Computed values

At the r²SCAN level, Y6As2Sb3Bi in P-1 shows a D(E) averaged from about 0.4 eV below to about 0.4 eV above E_F of 0.113 states/eV per atom.
According to r²SCAN, AlMgSc6 in P4/mmm has a DOS at the Fermi level of 1.00 per eV per atom.
According to r²SCAN, InNi7P2 in I4/mmm has a per-atom electron population of the occupied P(3p) states of 3.9 and a band center ε_3p − E_F of occupied P states of -5.77 eV.
At the r²SCAN level, CePa3N4 in Cmmm shows a Pa–N nearest-neighbor distance of 2.42 angstrom and a Ce–N nearest-neighbor distance of 2.54 angstrom.
According to r²SCAN, Al7InBa2 in P-4m2 has a CIE 1976 lightness of 83, an a* of 0.00, a CIELAB b* of -3 and a CIELAB chroma C* of 3.
According to r2SCAN+U, Co2SrSbF8 in P-1 has a second-order elastic constant C45 of -6.8 GPa, a second-order elastic constant C46 of -1.3 GPa and a second-order elastic constant C56 of 1.1 GPa.
At the HSE level, FeIn(AsO4)2 in I-4m2 shows an ε_∞ of 4.10, a refractive index of 2.03, a birefringence Δn of 0.167, a sub-gap reflectivity R of 0.115 and an electronic polarizability of 16.7 Å³ per formula unit.
According to r2SCAN with independent particles and HSE06's gap, where absorption reaches 1 per μm, β-K2SO4-type Ba2SiO4 (gap: HSE06, wavelength: 589, thickness: 500) has a photon energy at which the absorption coefficient reaches 1 μm⁻¹ of 6.71 eV.
At the r²SCAN level, Ga2CuMgSr in Imm2 shows a second-order elastic constant C11 of 99.1 GPa, a second-order elastic constant C12 of 24.0 GPa, a second-order elastic constant C13 of 40.0 GPa, a second-order elastic constant C22 of 104 GPa, a second-order elastic constant C23 of 44.7 GPa and a second-order elastic constant C33 of 86.8 GPa.
At the r2SCAN+rVV10 level, BiAc2K3Se6 in C2/m shows an electric field gradient V_zz at Bi of -5.28 ×10²¹ V/m², an EFG asymmetry (Bi) of 0.12, a magnitude of the Bi quadrupole coupling constant of 53.8 MHz, a position of the highest-frequency peak in the bismuth NQR spectrum of 8.96 MHz, an electric field gradient V_zz at Ac of 10.4 ×10²¹ V/m² and an EFG asymmetry (Ac) of 0.04.
According to revPBE, L21 FeCo2Si has a m_spin(Co) of 1.40 Bohr magnetons and a m_spin(Fe) of 2.85 Bohr magnetons. Experimentally, it has an ordered moment of 1.2 μB (L2_1 full Heusler, for Co, 300 K, XMCD at L2) and an ordered moment of 2.6 μB (L2_1 full Heusler, for Fe, 300 K, XMCD at L2).
At the r²SCAN level, Pu2ScK3O9 in P-3m1 shows a theoretical minimum vertical gap between the valence and conduction bands of 0.72 eV and a theoretical E_g (with SOC) of 0.47 eV.
According to r²SCAN, Y3Ag4Zn2 in Amm2 has a V/N of 21.2 A^3/atom.
At the r²SCAN level, CuAuNb2S4 in P-3m1 shows a m_e* of 0.30 m₀.
According to r2SCAN+rVV10 shifted to the HSE06 gap, Ni3Cs2Te4 in Fmmm has a theoretical excess of the optical onset over the energy gap of 0.62 eV, an E_onset (direct absorption, α = 10/μm) of 2.24 eV, an absorption coefficient at 589 nm from direct transitions of 2.4 per μm and a theoretical maximum power conversion efficiency of a 0.5 μm thick solar cell from direct absorption of 16.2 %.
According to r²SCAN, Al8W2V in C2/m has a second-order elastic constant C46 of -17.3 GPa.